BeCN2 (I-4m2) by r²SCAN+rVV10, harmonic → band-edge frequency ratio f_upper/f_lower of the first phononic bandgap calculated with r2SCAN (1 if no gap exists) 1.09, r2SCAN zero-point vibrational energy 131.4 meV atom⁻¹, phonon entropy at 298 K calculated with r2SCAN 39.2 J/(mol K), r2SCAN harmonic phonon heat capacity at 298 K 53.2 J/(mol K)
Ni3Ga4Al3 (Im-3m) by PBEsol, quasi-harmonic to first order, at constant pressure, with the electrons' part, if any → PBEsol specific heat at constant pressure at room temperature 236 J/(mol K)
stishovite (silica) (SiO2), pressure: 16 GPa by DFT-LDA → wavenumber of the lowest-lying optical phonon at the Brillouin zone centre (negative if imaginary) 195.4 1/cm, average linear CTE at room temperature 2.557 ppm/K, CTE perpendicular to c at room temperature 2.782 ppm/K, CTE ∥ c at room temperature 2.108 ppm/K, heat-capacity-weighted average of the mode Grüneisen parameters at room temperature 1.003, heat capacity at room temperature under constant pressure 39.15 J/(mol K) [experiment: SiO2 (stishovite, P42/mnm) at ambient pressure: linear thermal expansion coefficient = 8 10⁻⁶/K (along a, 291 to 773 K), linear thermal expansion coefficient = 4.1 10⁻⁶/K (along c, 298 to 673 K), Grüneisen parameter = 1.35 (298 K), heat capacity = 42.99 J/(mol K) (298 K)]
Al2PAs (R3m) by PET-OMAD-S (machine-learned potential) → wavenumber of the lowest-lying optical phonon at the Brillouin zone centre (negative if imaginary) 56.63 1/cm, average linear CTE at room temperature 3.969 ppm/K, heat-capacity-weighted average of the mode Grüneisen parameters at room temperature 0.543, heat capacity at room temperature under constant pressure 86.08 J/(mol K), 298.15 K entropy 98.68 J/(mol K)
copper(II) fluoride (CuF2) (Pbca) by harmonic phonons (r²SCAN, with PBEsol's Born charges) → band-edge frequency ratio f_upper/f_lower of the first phononic bandgap calculated with r2SCAN (1 if no gap exists) 1, r2SCAN zero-point vibrational energy 51.3 meV atom⁻¹, phonon entropy at 298 K calculated with r2SCAN 72.0 J/(mol K), r2SCAN harmonic phonon heat capacity at 298 K 63.0 J/(mol K) [experiment: CuF2 (P21/c): standard entropy = 77.452 J/(mol K) (single crystal, 298.15 K, low-temperature heat capacity), heat capacity = 65.55 J/(mol K) (298 K)]
yttrium titanium tantalate (YTiTaO6) (P312) by PET-OMAD, quasi-harmonic to first order, at constant pressure (on a structure that the potential relaxed and DFT didn't) → MLIP-predicted specific heat at constant pressure at room temperature 173.7 J/(mol K)
KTbTl4Pb2 (I4/mmm) by a learned potential, quasi-harmonic to first order, at constant pressure, on a structure that the potential relaxed and DFT didn't → MLIP-predicted specific heat at constant pressure at room temperature 207.2 J/(mol K)
Rb2Mg2HF5 (P4/mmm) by PBEsol, harmonic → maximum lattice vibrational frequency at the PBEsol level 1175 1/cm, most negative imaginary-mode wavenumber calculated with the PBEsol functional (0 if none) 0 1/cm, PBEsol frequency of the lowest zone-center optical mode (imaginary given as negative) 97 1/cm, harmonic C_v(298 K) from PBEsol 206 J/(mol K)
LiMn2FeO6 (R3) by PBEsol, harmonic, at constant volume → harmonic C_v(298 K) from PBEsol 183 J/(mol K)
TaTiC2 (P4/mmm) by PET-OMAD-S (machine-learned potential) → wavenumber of the lowest-lying optical phonon at the Brillouin zone centre (negative if imaginary) 227.9 1/cm, average linear CTE at room temperature 6.995 ppm/K, CTE perpendicular to c at room temperature 7.223 ppm/K, CTE ∥ c at room temperature 6.538 ppm/K, heat-capacity-weighted average of the mode Grüneisen parameters at room temperature 2.005, heat capacity at room temperature under constant pressure 72.12 J/(mol K)
Cs2AgF3 (Immm), temperature: 300 by PET-OMAD, anharmonic (SCPH), at 300 K (on a structure that the potential relaxed and DFT didn't) → equilibrium volume at room temperature (SCPH, MLIP) 23.41 Å^3/atom, MLP-based SCPH phonon entropy S_ph at room temperature 264.6 J/(mol K)
rock-salt zirconium carbide (ZrC), pressure: 12 GPa by PET-OMAD-S (machine-learned potential) → average linear CTE at room temperature 5.702 ppm/K, heat-capacity-weighted average of the mode Grüneisen parameters at room temperature 1.748, heat capacity at room temperature under constant pressure 37.04 J/(mol K), 298.15 K entropy 31.88 J/(mol K) [experiment: ZrC (Fm-3m) at ambient pressure: linear thermal expansion coefficient = 7 10⁻⁶/K (mean value), heat capacity = 38 J/(mol K); ZrC (cubic, Fm-3m) at ambient pressure: standard entropy = 33.3 J/(mol K) (298 K)]
NbIrGe (F-43m) by PET-OMAD, quasi-harmonic to first order, at constant pressure (on a structure that the potential relaxed and DFT didn't) → MLIP-predicted specific heat at constant pressure at room temperature 71.1 J/(mol K)
ThMnSbN (P4/nmm) by r²SCAN+rVV10, quasi-harmonic to first order, at constant pressure → C_p(300 K) from r2SCAN 90.0 J/(mol K)
B2 CoAl (Pm-3m), at 3 GPa by DFT (PBEsol) → average linear CTE at room temperature 8.433 ppm/K, heat-capacity-weighted average of the mode Grüneisen parameters at room temperature 1.629, heat capacity at room temperature under constant pressure 43.48 J/(mol K), 298.15 K entropy 41.06 J/(mol K) [experiment: CoAl (cubic, Pm-3m) at ambient pressure: standard entropy = 54.4 J/(mol K) (298 K)]
CaAl2Ge2 (P-3m1), element: Ge by PBEsol, harmonic → edge ratio ν_high/ν_low of the lowest-frequency vibrational band gap calculated with PBEsol (1 if no gap opens) 1.14, E_ZPE from PBEsol phonons 36.5 meV atom⁻¹, PBEsol vibrational entropy S_vib at 298 K 149.5 J/(mol K), mean vibration frequency ⟨ω⟩ of germanium atoms with the PBEsol functional 157 1/cm, mean force constant of Ge (PBEsol) 129 N/m, DFT-PBEsol per-axis ⟨u²⟩^(1/2) of Ge at T = 0 K 0.0428 angstrom
BaIn4 (I4/mmm), element: Ba by PBEsol, harmonic → edge ratio ν_high/ν_low of the lowest-frequency vibrational band gap calculated with PBEsol (1 if no gap opens) 1.2, E_ZPE from PBEsol phonons 16.4 meV atom⁻¹, PBEsol vibrational entropy S_vib at 298 K 248.5 J/(mol K), mean vibration frequency ⟨ω⟩ of barium atoms with the PBEsol functional 64 1/cm, mean force constant of Ba (PBEsol) 36 N/m, DFT-PBEsol per-axis ⟨u²⟩^(1/2) of Ba at T = 0 K 0.0461 angstrom
Ta3O4 (P-1) by PET-MAD, harmonic (on a structure that the potential relaxed and DFT didn't) → ω_upper/ω_lower of the lowest phonon gap (MLIP, 1 if none) 1.28, zero-point vibrational energy (ZPVE) from a machine-learning interatomic potential 57.2 meV atom⁻¹, harmonic lattice entropy at 298 K from ML force field phonons 155.4 J/(mol K), constant-volume heat capacity C_V at 298 K (MLIP, harmonic approximation) 142.1 J/(mol K)
LuAu2 (I4/mmm) by DFT (PBEsol) → 298.15 K entropy 139.83 J/(mol K)
LaNi3 (R-3m), double counting: fixed, kelvin: 600 by PBEsol+DMFT at 600 K with a fixed double counting → relative DMFT spectral weight of the magnetic ions at the poorer gap edge (taken as 0 for no gap or a gap set by a wide band) 0.0 %, electronic heat capacity coefficient by DMFT 17.6 mJ/(mol K²)
MgTi3B8 (P6/mmm) by PET-OMAD-S (machine-learned potential) → average linear CTE at room temperature 6.811 ppm/K, heat-capacity-weighted average of the mode Grüneisen parameters at room temperature 1.438, heat capacity at room temperature under constant pressure 181.1 J/(mol K), 298.15 K entropy 117.36 J/(mol K)
Hf3ZrC4 (Pm-3m) by DFT (PBEsol) → average linear CTE at room temperature 5.372 ppm/K, heat-capacity-weighted average of the mode Grüneisen parameters at room temperature 1.597, heat capacity at room temperature under constant pressure 151.52 J/(mol K), 298.15 K entropy 149.20 J/(mol K)
carobbiite (potassium fluoride) (KF) by DFT (PBEsol) → average linear CTE at room temperature 33.48 ppm/K, heat-capacity-weighted average of the mode Grüneisen parameters at room temperature 1.619, heat capacity at room temperature under constant pressure 49.54 J/(mol K), 298.15 K entropy 66.56 J/(mol K) [experiment: linear thermal expansion coefficient = 31.4 10⁻⁶/K (cubic), Grüneisen parameter = 1.45 (298.15 K, thermodynamic), heat capacity = 49.04 J/(mol K) (298 K), standard entropy = 66.57 J/(mol K) (298 K)]
diamond (carbon) (C) by DFT (PBEsol) → average linear CTE at room temperature 1.034 ppm/K, heat-capacity-weighted average of the mode Grüneisen parameters at room temperature 0.753, heat capacity at room temperature under constant pressure 6.297 J/(mol K), 298.15 K entropy 2.351 J/(mol K) [experiment: linear thermal expansion coefficient = 1 10⁻⁶/K (diamond, 298 K), Grüneisen parameter = 1.1 (diamond, 293 K, from expansion), heat capacity = 6.1 J/(mol K) (diamond, 298 K, CVD-grown), standard entropy = 0.566 cal/(mol K) (diamond, 298 K)]
MgCdTe2 (P3m1) by PET-OMAD-S (machine-learned potential) → wavenumber of the lowest-lying optical phonon at the Brillouin zone centre (negative if imaginary) 30.49 1/cm, average linear CTE at room temperature 5.317 ppm/K, CTE perpendicular to c at room temperature 5.197 ppm/K, CTE ∥ c at room temperature 5.558 ppm/K, heat-capacity-weighted average of the mode Grüneisen parameters at room temperature 0.506, heat capacity at room temperature under constant pressure 95.96 J/(mol K)
1T-Li2MnO2 by harmonic phonons (r²SCAN, with PBE+U's Born charges) → softest unstable phonon frequency calculated with the r2SCAN functional (negative, or 0 if there is none) 0 1/cm, maximum phonon frequency (r2SCAN) 677 1/cm, avg. phonon freq. (DFT, r2SCAN) 374 1/cm, band-edge frequency ratio f_upper/f_lower of the first phononic bandgap calculated with r2SCAN (1 if no gap exists) 1, r2SCAN zero-point vibrational energy 69.5 meV atom⁻¹, phonon entropy at 298 K calculated with r2SCAN 83.5 J/(mol K)
L12 TiPd3 (Pm-3m) by DFT (PBEsol) → wavenumber of the lowest-lying optical phonon at the Brillouin zone centre (negative if imaginary) 143.8 1/cm, average linear CTE at room temperature 10.06 ppm/K, heat-capacity-weighted average of the mode Grüneisen parameters at room temperature 2.293, heat capacity at room temperature under constant pressure 97.48 J/(mol K), 298.15 K entropy 132.24 J/(mol K)
BaAgH3 (Pm-3m), temperature: 100 by self-consistent phonons (a learned potential corrected by r²SCAN, on DFT's structure as the potential relaxed it when warm) → lowest static mode wavenumber in the superlattice at 100 K from SCPH using an r2SCAN-corrected machine-learned force field 39 1/cm, static frequency of the softest cell-doubling mode at 100 K (SCPH, r2SCAN-corrected potential) 50 1/cm, static ω(Γ) of the lowest optical branch at T = 100 K (SCPH, ML potential corrected to r2SCAN) 79 1/cm, vibrational anharmonicity σ at 100 K calculated by SCPH with an r2SCAN-corrected machine-learning force field 0.47, SCPH lattice vibrational free energy at 100 K (r2SCAN-corrected machine-learned force field) 77.9 meV atom⁻¹, vibrational entropy at 100 K from SCPH with an r2SCAN-corrected machine-learning potential 46.5 J/(mol K)
half-Heusler lithium zinc phosphide (LiZnP) by r²SCAN, harmonic, at constant volume → r2SCAN harmonic phonon heat capacity at 298 K 64.8 J/(mol K)
BaHgO2 (P63/mmc) by PBEsol, harmonic → edge ratio ν_high/ν_low of the lowest-frequency vibrational band gap calculated with PBEsol (1 if no gap opens) 1.8, E_ZPE from PBEsol phonons 41.8 meV atom⁻¹, PBEsol vibrational entropy S_vib at 298 K 138.8 J/(mol K)
Na3GdO3 (Pmmm) by a learned potential, harmonic, at constant volume, on a structure that the potential relaxed and DFT didn't → constant-volume heat capacity C_V at 298 K (MLIP, harmonic approximation) 151.2 J/(mol K)
matlockite-type SrFBr (P4/nmm) by PET-OMAD-S (machine-learned potential) → wavenumber of the lowest-lying optical phonon at the Brillouin zone centre (negative if imaginary) 88.56 1/cm, average linear CTE at room temperature 24.37 ppm/K, heat-capacity-weighted average of the mode Grüneisen parameters at room temperature 1.640, heat capacity at room temperature under constant pressure 73.47 J/(mol K), 298.15 K entropy 109.71 J/(mol K)